Crystal & Space group & System & experiment & Method & Cell volume per atom [Å3/atom] \\
\hline
CdBeSe2 & Cm, no. 8 & at 1 GPa & - & GGA-PBEsol & 21.5 \\
Ga4CuAg & P4/mmm, no. 123 & - & - & r²SCAN & 17.5 \\
CuNb & P4/mmm, no. 123 & - & - & DFT-LDA & 14.0 \\
Ba3Ru2OsO9 & R-3m & - & - & r²SCAN & 14.0 \\
ilmenite-type zinc metastannate & - & +3.6% [0001] uniaxial strain & - & optB88-vdW & 12.0 \\
FeBiO4 & I4_1md, no. 109 & - & - & r2SCAN+U & 12.1 \\
platinum diselenide & Pa-3, no. 205 & - & PtSe2 (P-3m1): volume = 20.18 Å³/atom (diffraction) & GGA-PBEsol & 19.3 \\
Tl2Ag2US4 & C2/m & - & - & r²SCAN & 24.6 \\
Cr3Al2NiS8 & R3m, no. 160 & - & - & r²SCAN & 17.3 \\
La2H2ClI3 & P3m1, no. 156 & - & - & rVV10 & 28.2 \\
Mo5Nb2Ti & I4/mmm, no. 139 & - & - & PET-OMAD-S (machine-learned potential) & 15.8 \\
BiZn3Sr3As2H3 & R3, no. 146 & - & - & r²SCAN & 19.9 \\
Ga2Ag2Se3Te & C2, no. 5 & - & - & GGA-PBEsol & 25.6 \\
Cu4ZnCdSn2S8 & C2 & +2% biaxial strain in the (001) plane & - & PET-OMat-S (machine-learned potential) & 21.5 \\
MoMnBa2O6 & R-3m, no. 166 & - & MoMnBa2O6 (Fm-3m): volume = 13.69 Å³/atom (diffraction) & r2SCAN+U & 14.3 \\
SnGaPdIrSr & P4/nmm, no. 129 & - & - & r²SCAN & 20.9 \\
ScBa2N4 & I4/mmm, no. 139 & - & - & r²SCAN & 18.0 \\
Sn2PtRh & P-3m1, no. 164 & - & - & r²SCAN & 19.6 \\
C20H8F12N2O8Ru2 & P-1 & - & - & r2SCAN+rVV10 & 11.5 \\
Sc2Hf4Al3 & P63/mcm & - & - & GGA-PBEsol & 19.6 \\
NbZr2Sb & P4/mmm, no. 123 & - & - & N12 & 20.4 \\
Th2SiN2 & I4/mmm & - & - & r²SCAN & 21.1 \\
AsGa3N4 & R3m, no. 160 & - & - & GGA-PBEsol & 12.4 \\
ZrAl & P-3m1, no. 164 & - & - & r²SCAN & 20.4 \\